Simulation summary

compound & space group & functional & result & measured \\
\hline
NaCu2H3S2O10 & C2/m & r2SCAN+U & highest spin moment in any atom-centred sphere 0.75 μB; average spin splitting within 1 eV below the valence band maximum 0.037 eV; average spin splitting in the lowest 1 eV of unoccupied states 0.023 eV; energy of the lowest competing magnetic order relative to the lowest altermagnetic order 0.0 meV per magnetic atom & - \\
AuCrGeS3 & Cmcm & r2SCAN & highest spin moment in any atom-centred sphere 2.73 μB; energy of the lowest competing magnetic order relative to the lowest altermagnetic order -2.9 meV per magnetic atom & - \\
Mn2RuSi & F-43m & r2SCAN & highest spin moment in any atom-centred sphere 3.38 μB & - \\
ScFeRh$_{4}$Ga$_{2}$ & P4/mmm, no. 123 & r2SCAN & highest spin moment in any atom-centred sphere 3.39 μB & - \\
Rb$_{3}$Ba$_{2}$NpS$_{6}$ & C2/m, no. 12 & r2SCAN+rVV10 & highest spin moment in any atom-centred sphere 2.40 μB & - \\
V$_{2}$Co$_{3}$Ir$_{3}$ & Pmmm, no. 47 & r2SCAN & highest spin moment in any atom-centred sphere 1.54 μB & - \\
TiSiTe3 & R-3 & r2SCAN+rVV10 & highest spin moment in any atom-centred sphere 0.82 μB & - \\
La$_{2}$FePdSi$_{4}$ & Amm2, no. 38 & r2SCAN & highest spin moment in any atom-centred sphere 2.40 μB & - \\
Hf$_{3}$Mn$_{2}$Fe & P4/mmm, no. 123 & r2SCAN & highest spin moment in any atom-centred sphere 2.95 μB & - \\
RbCuCl$_{2}$F & I4/mcm, no. 140 & r2SCAN+U & highest spin moment in any atom-centred sphere 0.68 μB; energy of the lowest competing magnetic order relative to the lowest altermagnetic order -6.0 meV per magnetic atom & - \\
Ce$_{2}$RhIn$_{8}$ & P4/mmm, no. 123 & r2SCAN & highest spin moment in any atom-centred sphere 0.96 μB & ordered moment 0.55 μB (for Ce, by neutron scattering) \\
Ba$_{3}$Cu$_{2}$O$_{6}$ & I4/mmm, no. 139 & r2SCAN & highest spin moment in any atom-centred sphere 0.67 μB & - \\
Y$_{5}$ZrZn$_{6}$ & Cmmm, no. 65 & r2SCAN & highest spin moment in any atom-centred sphere 0.49 μB & - \\
La2MgWO6 & P-1 & r2SCAN+U & highest spin moment in any atom-centred sphere 0.89 μB & - \\
K4Mn3F12 & I41/amd & r2SCAN+U & highest spin moment in any atom-centred sphere 4.17 μB; energy of the lowest competing magnetic order relative to the lowest altermagnetic order -25 meV per magnetic atom & - \\
Ba$_{7}$InSb$_{2}$O$_{2}$ & I4/mmm, no. 139 & r2SCAN+rVV10 & highest spin moment in any atom-centred sphere 0.27 μB & - \\